* KNbSe3 in R3m: MACE-MPA-0 (machine-learned potential) (remark: without LO-TO splitting) ω_max(Γ) 217 1/cm
* TiSiC2 in R3m: PET-OMat-S (machine-learned potential) (remark: without LO-TO splitting) ω_max(Γ) 734 1/cm
* CaCd2Sb2 (calcium cadmium antimonide) in P-3m1: PET-OMAD-S (machine-learned potential) (remark: without LO-TO splitting) ω_max(Γ) 166 1/cm
* CsBiSe2 in R-3m: PET-OMAD-S (machine-learned potential) (remark: without LO-TO splitting) ω_max(Γ) 147 1/cm
* Nb2WCN2 in P-6m2: PBEsol (remark: without LO-TO splitting) ω_max(Γ) 692 1/cm
* MgBAsO4 in Pnma: HSE06 (remark: without LO-TO splitting) ω_max(Γ) 1445 1/cm
* LaAg3B2 (lanthanum silver boride) in P6/mmm: PBEsol (remark: without LO-TO splitting) ω_max(Γ) 445 1/cm
* Co-Ni-Sn compound CoNiSn2 in P4/mmm: PET-OMat-S (machine-learned potential) (remark: without LO-TO splitting) ω_max(Γ) 168 1/cm
* magnesium hexafluorosilicate in R-3: r2SCAN (remark: without LO-TO splitting) ω_max(Γ) 729 1/cm
* Sc4C3 in R-3m: PBEsol (remark: without LO-TO splitting) ω_max(Γ) 616 1/cm
* NiAs-type SnCu, at 4 gigapascals: SevenNet-l3i5 (machine-learned potential) (remark: without LO-TO splitting) ω_max(Γ) 220 1/cm
* Cs2TiAs2 (cesium titanium arsenide) in Ibam: r²SCAN+rVV10 (remark: without LO-TO splitting) ω_max(Γ) 367 1/cm
* Tl2HfF6 in R3m: r2SCAN (remark: without LO-TO splitting) ω_max(Γ) 596 1/cm
* Ta3Sb in Pm-3n: PBEsol (remark: without LO-TO splitting) ω_max(Γ) 219 1/cm
* cubic barium fluoride in Fm-3m, -1% biaxial strain parallel to (111): PBEsol (remark: without LO-TO splitting) ω_max(Γ) 250 1/cm [experiment: unstrained BaF2 (fluorite, Fm-3m): highest zone-centre phonon = 240.9 cm⁻¹ (single crystal, 300 K, Raman spectroscopy)]
* Bi2HgSe2Cl4 in C2/m: r2SCAN (remark: without LO-TO splitting) ω_max(Γ) 345 1/cm
* w-BN in P63mc: PBEsol (remark: without LO-TO splitting) ω_max(Γ) 1117 1/cm [experiment: BN (hexagonal, AA' stacking, P63/mmc): highest zone-centre phonon = 1366 cm⁻¹ (Raman spectroscopy)]
* BaGe2As2 in P42mc: r2SCAN (remark: without LO-TO splitting) ω_max(Γ) 272 1/cm
* ferroelectric lithium niobate, at 8 gigapascals: PET-OMAD-S (machine-learned potential) (remark: without LO-TO splitting) ω_max(Γ) 890 1/cm [experiment: LiNbO3 (R-3) at ambient pressure: highest zone-centre phonon = 738 cm⁻¹ (powder, Raman scattering)]
* Cs2TiCl6 in Fm-3m: PBEsol (remark: without LO-TO splitting) ω_max(Γ) 326 1/cm
* half-Heusler lithium zinc nitride, -1.5% biaxial strain parallel to (111): PBEsol (remark: without LO-TO splitting) ω_max(Γ) 507 1/cm
* NaBi5S8 (sodium bismuth sulfide) in C2/m: r²SCAN+rVV10 (remark: without LO-TO splitting) ω_max(Γ) 313 1/cm
* L10 NiCu in P4/mmm: PET-OMAD-S (machine-learned potential) (remark: without LO-TO splitting) ω_max(Γ) 286 1/cm
* hexagonal palladium monotelluride: PET-OMAD-S (machine-learned potential) (remark: without LO-TO splitting) ω_max(Γ) 189 1/cm
* WMoSi4 in Cmmm: PBEsol (remark: without LO-TO splitting) ω_max(Γ) 443 1/cm
* Ba3CaLa8Se16 (barium calcium lanthanum selenide) in P-4: r²SCAN+rVV10 (remark: without LO-TO splitting) ω_max(Γ) 178 1/cm
* InGa2AlAs4 (indium gallium aluminum arsenide) in I-42m: PBEsol (remark: without LO-TO splitting) ω_max(Γ) 362 1/cm
* 2H-zinc sulfide, +2.25% biaxial strain parallel to (0001): Stillinger-Weber (force field) (remark: without LO-TO splitting) ω_max(Γ) 465 1/cm [experiment: unstrained ZnS (F-43m): highest zone-centre phonon = 277 cm⁻¹ (Raman scattering at room temperature)]
* CdMgS2 in P3m1: PET-OMAD-S (machine-learned potential) (remark: without LO-TO splitting) ω_max(Γ) 325 1/cm
* Heusler MgNi2In: PBEsol (remark: without LO-TO splitting) ω_max(Γ) 288 1/cm
* copper indium sulfide in R-3m: PBE (remark: without LO-TO splitting) ω_max(Γ) 407 1/cm [experiment: CuInS2 (I-42d): highest zone-centre phonon = 328 cm⁻¹ (infrared spectroscopy)]
* B2 TiRu in Pm-3m, +3% biaxial strain in the (110) plane: PET-OMat-S (machine-learned potential) (remark: without LO-TO splitting) ω_max(Γ) 206 1/cm